DFT results

Mn3Ni20P6 (Fm-3m) | r²SCAN | calculated E$_{gap}$: 0.0 eV
BaAl$_{2}$Si$_{2}$ (barium aluminum silicide) (P-3m1, #164) | SCAN+rVV10 | calculated E$_{gap}$: 0.0 eV
Al1 As1 O6 V1 (P4$_{2}$nm, #102) | HSE06 | calculated E$_{gap}$: 3.0 eV
Ge1 In4 S2 Si1 Te4 (Amm2, #38), at 1 gigapascals | HSE06 | calculated E$_{gap}$: 0.0 eV
ε-bismuth(III) oxide (Pccn, #56) | HSE06 | calculated E$_{gap}$: 3.3 eV [observed: Bi2O3 (α, monoclinic, P21/c): band gap 2.85 eV]
SrGa2S4 (I422) | r²SCAN | calculated E$_{gap}$: 3.1 eV [observed: SrGa2S4 (orthorhombic, Fddd): band gap 4.4 eV]
B1 Cu2 Ga1 S4 (I-42m, #121) | N12-SX | calculated E$_{gap}$: 1.9 eV
antimony(III) sulfate (R-3, #148) | r²SCAN | calculated E$_{gap}$: 4.9 eV
Ti-Nb-Mo compound TiNbMo (Imma, #74) | HSE06 | calculated E$_{gap}$: 0.0 eV
Hf-Ag-Hg compound Hf$_{6}$AgHg (Pm-3, #200) | r²SCAN+rVV10 | calculated E$_{gap}$: 0.0 eV
Y-Cu-Bi compound Y$_{5}$CuBi$_{3}$ (P-62m, #189) | r²SCAN+rVV10 | calculated E$_{gap}$: 0.0 eV
vanadium dioxide(M1) (P2$_{1}$/c, #14) | r²SCAN+U | calculated E$_{gap}$: 0.5 eV [observed: optical gap 0.6 eV (monoclinic M1)]
Ba6Se4S (C2/m), +2% biaxial strain in the (100) plane | r²SCAN+D3(BJ) | calculated E$_{gap}$: 0.0 eV
vacancy-ordered double perovskite rubidium hexachloroplatinate(IV) | DD-RSH-CAM | calculated E$_{gap}$: 5.0 eV
Br2 Cl2 O1 Ta1 Tl1 (C2, #5) | HSE06 | calculated E$_{gap}$: 2.4 eV
Ba$_{3}$SnP$_{3}$ (barium tin phosphide) (P2$_{1}$/c, #14) | HSE06 | calculated E$_{gap}$: 1.4 eV
Ge1 Si2 (P-3m1, #164), +0.5% equibiaxial strain in (0001) | HSE06 | calculated E$_{gap}$: 1.1 eV
L21 TmPd₂Sn | r²SCAN (remark: 4f levels left out) | calculated E$_{gap}$: 0.0 eV [observed: band gap 0 eV (D0_3 (BiF3 type), a metal, no gap)]
O12 P4 Sb1 (P-1, #2) | HSE06 | calculated E$_{gap}$: 3.6 eV
Al1 Ga1 N4 Ti1 Zn1 (Pc, #7) | HSE06 | calculated E$_{gap}$: 4.3 eV
KMgBi (P4/nmm) | HSE06 with spin-orbit coupling | calculated E$_{gap}$: 0.4 eV [observed: band gap 0.02 eV (single crystal, 5.2 K, scanning tunnelling spectroscopy)]
Ru-In compound RuIn$_{3}$ (P4$_{2}$/mnm, #136), (100) facet, slab thickness = 14.0 Å | r²SCAN+rVV10 | calculated E$_{gap}$: 0.0 eV
Ti$_{3}$Sn$_{7}$O$_{20}$ (titanium tin oxide) (Cmmm, #65) | G0W0 with spin-orbit coupling | calculated E$_{gap}$: 3.3 eV
ZrTaN$_{2}$ (zirconium tantalum nitride) (Pmma, #51), lattice fixed to that of TaNbN$_{2}$ | PBEsol | calculated E$_{gap}$: 0.0 eV
WAlGe (tungsten aluminum germanide) (I4mm, #107) | HSE06 | calculated E$_{gap}$: 0.0 eV
Br2 Ce1 Cl1 (Cmcm, #63) | HSE06 | calculated E$_{gap}$: 4.2 eV
Rb3InSb2 (Ibam) | HSE06 with spin-orbit coupling | calculated E$_{gap}$: 1.1 eV
TlRhUSe$_{3}$ (thallium rhodium uranium selenide) (Cmcm, #63) | HSE06 | calculated E$_{gap}$: 0.0 eV
Ti2TaSb (Ama2) | r²SCAN | calculated E$_{gap}$: 0.0 eV
H1 Si1 Te1 (C2/m, #12) | r²SCAN+rVV10 | calculated E$_{gap}$: 2.0 eV
Sn-Cu compound Sn$_{2}$Cu (C2/c, #15) | HSE12 | calculated E$_{gap}$: 0.0 eV
As1 Ga1 Ge1 Te1 (P3m1, #156) | HSE06+D3(BJ) | calculated E$_{gap}$: 0.4 eV